Computed values

At the SevenNet-l3i5 (machine-learned potential) level, beta-MoSi$_{2}$ shows a lowest optical phonon at the zone centre (negative if imaginary) of 111.1 cm⁻¹.
According to r²SCAN+rVV10, tetragonal Fe$_{2}$LaP$_{2}$ (space group #139) has an energy of formation of -0.93 eV/atom.
According to PBEsol, InP (-0.5% isotropic strain within the (001) plane) has a longitudinal speed of sound in a polycrystal of 4.811 km/s, a transverse speed of sound in a polycrystal of 2.588 km/s and an elastic Debye temperature of 293.0 K. Experiment gives unstrained InP (F-43m) a longitudinal speed of sound of 5.16 km/s and a transverse speed of sound of 3.1 km/s. Experiment gives unstrained InP (zincblende, F-43m) a Debye temperature of 321 K (0 K).
According to LDA, of the electrons alone, at long wavelengths, orthorhombic La$_{2}$MgO$_{4}$ (space group #64) has a refractive index of 2.207 and a birefringence of 0.116.
At the PET-OMAD-S (machine-learned potential) level, monoclinic N$_{3}$Nb$_{2}$Ta$_{4}$ (space group #12) shows a bulk modulus of 255 GPa.
At the r²SCAN+rVV10 level, orthorhombic GeLi$_{2}$MnO$_{4}$ (space group #31) shows a largest atomic moment of 3.99 μB, a magnetisation of 0.00 T and a lead of parallel spins over the best other order of -8 meV per magnetic atom.
According to PBE, HfMo5Si4 (space group Amm2) has a shear modulus of 99 GPa and a Young's modulus of 255 GPa.
According to r²SCAN+rVV10, Rb3W2Br9 (space group P63/m) has a cohesive energy of 3.52 eV/atom.
At the rev-vdW-DF2 level, α-OPb (remark: doubtful) shows a lattice constant c of 5.039 Å. In experiments on it, a = 3.963, c = 5.009 Å (182 K, diffraction).
According to r²SCAN+rVV10, monoclinic Bi$_{2}$BrLaS$_{4}$ (space group #12) has a density of 6.04 g/cm³, an energy above competing phases of 80 meV/atom and a cohesive energy of 4.01 eV/atom.
At the LDA level, cubic Ag$_{3}$Se$_{4}$V (space group #217) (remark: doubtful: it includes the strain energy of another functional's geometry) shows an energy of formation of -0.05 eV/atom.
At the r²SCAN+rVV10 level, KBa2GdTe4 (space group I-4m2) shows a density of 5.23 g/cm³ and a cohesive energy of 4.22 eV/atom.
At the PET-OMAD-S (machine-learned potential) level, antiperovskite Sr3NSb (space group Pm-3m) shows a volume of 27.0 Å³/atom.
According to r²SCAN+rVV10, sarcopside-type Ni3(PO4)2 (space group P21/c) has a net moment of 0.00 μB/atom.
According to PBEsol, tetragonal ordered In$_{0.25}$Ga$_{0.75}$P (space group #115) has a volume of 21.3 Å³/atom.
According to PW91, rhombohedral GeTe (+2% (0001) biaxial strain, out-of-plane dimension fixed) has a mean electron mass of 0.31 m_e.
At the PET-OMAD-S (machine-learned potential) level, trigonal AlN$_{3}$ScY (space group #156) shows a bulk modulus of 196 GPa.
According to DD-r²SCANH, tetragonal Li$_{2}$MgO$_{4}$Ti (space group #119) has an excess of the least direct gap over the band gap by DD-r2SCANH of 0.05 eV.
At the r2SCAN level, Sr2TiNbO5S (space group P4mm) shows a least plasma energy over polarisations of 2.78 eV, a share of sunlight that a flat surface absorbs of 70 %, a plasmonic quality −ε1/ε2 at 633 nm of 0.00, a reflectance at 633 nm of 7 %, a transmittance of daylight through a film 10 nm thick of 93 % and a contrast of the reflectance between polarisations at 633 nm of 4 points.
According to the RPA on formation and cohesion (on PBEsol's orbitals), vacancy-ordered double perovskite Cs2TeCl6 (space group Fm-3m) has a formation energy by the RPA of -1.47 eV per atom and a cohesive energy by the RPA of 2.55 eV per atom.
At the r²SCAN with spin-orbit coupling in second variation level, tetragonal Co$_{2}$HIrV (space group #131) shows an orbital moment of the most magnetic atom in r2SCAN of -0.011 μB.
According to r²SCAN+rVV10, tetragonal NbO$_{4}$V (space group #88) has a net moment of 0.33 μB/atom.
According to VASP (PBEsol), ZnTe with P impurities at 10^19.5 cm⁻³, grown at 1000 °C under conditions corresponding to 1 on a scale from anion-poor (0) to anion-rich (1) has a log10 of the holes per cm³ of 19.69, a log10 of the compensating charge per cm³ of 15.35 and a supersaturation of -0.0445 eV.
At the rigid-ion Morse (force field) level, rutile SnO2 (space group P42/mnm) (+1% uniaxial strain along [001], other dimensions held) shows a lowest optical phonon at the zone centre (negative if imaginary) of 170.7 cm⁻¹.
At the PET-OMat-S (machine-learned potential) level, theta-NTa (+2.4% uniaxial strain parallel to [0001]) shows a lowest optical phonon at the zone centre (negative if imaginary) of 486.4 cm⁻¹.
At the r2SCAN level, antifluorite Na$_{2}$S (space group #225) shows a volume of 23.0 Å³/atom. In experiments on it, the volume is 23.39 Å³/atom (diffraction).
According to r2SCAN, trigonal KLa$_{2}$NbO$_{6}$ (space group #162) has a density of 3.95 g/cm³ and a cohesive energy of 6.31 eV/atom.
At the PBE level, tetragonal ordered AlP$_{0.75}$As$_{0.25}$ (space group #115) shows a lowest optical phonon at the zone centre (negative if imaginary) of 95.76 cm⁻¹.
According to GFN1-xTB (tight binding), Al2PAs (space group P3m1) (+2.4% biaxial strain in the (0001) plane) has a volume of 22.2 Å³/atom.
At the r²SCAN+U level, monoclinic F$_{4}$LiNi (space group #5) (remark: the magnetic order is undecided) shows a lead of parallel spins over the best other order of -0.4 meV per magnetic atom.
According to r²SCAN+U+rVV10, BaVCl3 (space group P21/m) has a density of 3.89 g/cm³ and an energy above competing phases of 321 meV/atom.
At the PBEsol+DMFT at 1200 K level, monoclinic AlLa$_{2}$O$_{6}$V (space group #14) (double counting: following, kelvin: 1200) shows a magnetic ions' share of the states at the poorer edge of the gap by DMFT, taken as 0 if there is no gap or a wide band sets it of 84 %.